First-principles data

Cd2AsCl2 in #14, oxygen dopant on a chlorine site (O(Cl)), site 4e at 0.42 0.2 0.92, in the growth that favours it most; r²SCAN+rVV10 with HSE06 band edges; defect formation energy at the valence band maximum (q = 0): 1.28 eV; defect formation energy at the valence band maximum (q = -1): 1.31 eV
KAl(CO3)(OH)2 in #63, electrons as charge carriers; HSE06 with spin–orbit coupling; thermoelectric power at 600 K and a carrier density of 1e+18 cm⁻³: -521 μV/K; thermoelectric power at 600 K and a carrier density of 1e+19 cm⁻³: -325 μV/K; thermoelectric power at 600 K and a carrier density of 1e+20 cm⁻³: -149 μV/K; thermoelectric power at 600 K and a carrier density of 1e+21 cm⁻³: -59 μV/K
Ca3RhCu3 in C2/m; r²SCAN; E_form: -0.16 eV atom⁻¹
Cs12GaGe4NbS18 in Cm; derived from DFT (r²SCAN); Eg (r2SCAN starting point of G0W0): 2.10 eV
Ca2Pd3Ge in R-3m, (0001) surface, ending in half a plane of Ge over Ca; r²SCAN; isotropic surface stress f (tensile positive): 2.4 N/m
LiCmTiO4 in #129; HSE; computed smallest direct gap: 3.34 eV; computed Eg^SOC: 3.02 eV
MgO in Pm-3m; HSE; computed band gap Eg: 4.19 eV; vs measured: MgO (Fm-3m): band gap = 8.0 eV (probably optical gap)
glassy Zr67Y33; r²SCAN (remark: a learned potential made the glass; some cells are partly ordered); mass density (ρ): 5.71 g cm⁻³
Ba3YInS6 in #167; r²SCAN+rVV10; per-atom electron population of the occupied S(3p) states: 5.1; occupied S 3p band centre relative to the VBM: -1.41 eV
MnWN2 in P63/mmc, Sn substituting for W, 1 in 8; optPBE-vdW (remark: doubtful: it includes the strain energy of another functional's geometry); substitution energy E_sub: 4.86 eV
Ti2CrIn in #123; r²SCAN; Bader volume averaged over Ti sites: 12.1 Å^3; Bader volume averaged over Cr sites: 17.7 Å^3; Bader volume averaged over In sites: 24.1 Å^3
AgInTeS in #9; r²SCAN+rVV10; rms vibrational amplitude of silver along a single axis at T = 298 K: 0.189 angstrom; rms vibrational amplitude of indium along a single axis at T = 298 K: 0.135 angstrom; rms vibrational amplitude of tellurium along a single axis at T = 298 K: 0.138 angstrom; rms vibrational amplitude of sulfur along a single axis at T = 298 K: 0.136 angstrom
RaFeO2Br in Cmcm; r²SCAN+U; energy above the hull (EAH): 198 meV atom⁻¹; calculated density: 5.57 g cm⁻³; formation enthalpy with spin-orbit coupling: -2.039 eV atom⁻¹
RbAg2PSe2S2 in #5; r²SCAN+rVV10; EFG Vzz (P): -0.58 ×10²¹ V/m²; ηQ(P): 0.97; EFG Vzz (Se): 43.5 ×10²¹ V/m²; ηQ(Se): 0.55; EFG Vzz (S): 18.5 ×10²¹ V/m²; ηQ(S): 0.56
Mn2Ti3O8 in #12; r²SCAN+U; Ti–O nearest-neighbor distance: 1.89 angstrom; Mn–O nearest-neighbor distance: 2.14 angstrom
Sr3As2O4F4 in #14; a hybrid's calculation of manganese's light (HSE06 ΔSCF on r²SCAN+U's structure, scaled to measurement); emission energy Eem of Mn²⁺: 2.31 eV
Nb3Ru in #225; r²SCAN; C_abs/V of a small sphere in water (400–700 nm): 9.4 μm²/μm³; C_abs/V of a small sphere in water (700–1350 nm): 2.4 μm²/μm³
C8H20N2O10 in #14; r²SCAN+rVV10; per-atom electron population of the occupied N(2p) states: 3.9; occupied N 2p band centre relative to the VBM: -6.76 eV
Ba2SrAlO in #123; r²SCAN+rVV10; Sr–O nearest-neighbor distance: 2.52 angstrom; Ba–O nearest-neighbor distance: 2.76 angstrom; Ba–Al nearest-neighbor distance: 3.73 angstrom
orthorhombic V2C(110)/tetragonal PtS(101); r²SCAN+rVV10 (remark: this method failed a lab check: work of separation); work of separation: 4.20 J/m2
NbRh4Ga3 in #51; r²SCAN; position of the reflectivity dip: 460 nm; R at the reflectance dip: 47 %
Mg3PdIn3 in #194; r²SCAN; plasma frequency: 5.77 eV; vF,rms: 9.32 ×10⁵ m/s; electrical resistivity times electron MFP: 14.3 ×10⁻¹⁶ Ω m²; plasma frequency along the direction where it is lowest: 5.35 eV; ħω_p (max): 6.52 eV; product of bulk resistivity and mean free path (ρ0λ) along the optimal axis: 11.8 ×10⁻¹⁶ Ω m²
K6MgS4 in #186; r²SCAN+rVV10; EFG Vzz (Mg): 0.071 ×10²¹ V/m²; ηQ(Mg): 0.00; magnitude of the Mg quadrupole coupling constant: 0.342 MHz; highest Mg NQR frequency: 0.103 MHz
catamarcaite (Cu6GeWS8); r²SCAN; E_form: -0.48 eV atom⁻¹
Ba2InTaO6 in #225; Boltzmann equation in r²SCAN; coherence fraction κC/(κP + κC) at 300 K from r2SCAN BTE calculations: 5.70 %; κL anisotropy (max/min) at 300 K from the r²SCAN phonon BTE: 1.00; lowest directional κL at 300 K (r2SCAN): 6.64 W m-1 K-1; r2SCAN Boltzmann-equation mean phonon linewidth relative to frequency at 300 K: 2.08 %; isotropic average of the lattice thermal conductivity tensor at 300 K (Boltzmann transport, r2SCAN meta-GGA): 6.64 W m-1 K-1
Tl3Ce3ScS8 in #166; r²SCAN+rVV10; magnetization M: 0.00 μB per atom
Ba2H3Br in #164; r²SCAN; rms vibrational amplitude of barium along a single axis at T = 0 K: 0.041 angstrom; rms vibrational amplitude of hydrogen along a single axis at T = 0 K: 0.157 angstrom; rms vibrational amplitude of bromine along a single axis at T = 0 K: 0.053 angstrom
YPS in #62, electrons as charge carriers; HSE06 with spin–orbit coupling; thermoelectric power at 600 K and a carrier density of 1e+18 cm⁻³: -548 μV/K; thermoelectric power at 600 K and a carrier density of 1e+19 cm⁻³: -350 μV/K; thermoelectric power at 600 K and a carrier density of 1e+20 cm⁻³: -158 μV/K; thermoelectric power at 600 K and a carrier density of 1e+21 cm⁻³: -38 μV/K
Ba6N3HBr2 in #164; r²SCAN+rVV10; shear modulus of elasticity: 20.3 GPa; elastic modulus: 52.3 GPa; Poisson's ratio σ: 0.29; calculated density: 5.26 g cm⁻³; K: 41.1 GPa; universal anisotropy index A^U: 0.71
VW4Si10 in #139; r²SCAN; D(EF): 0.18 per eV per atom
CaAg2Ga3 in P6/mmm; HSE; lowest optical phonon frequency at Γ (imaginary shown as negative): 37.00 1/cm
LaBi4Fe5O15 in P1; HSE; size of the largest magnetic moment inside any iron atomic sphere: 3.98 μ_B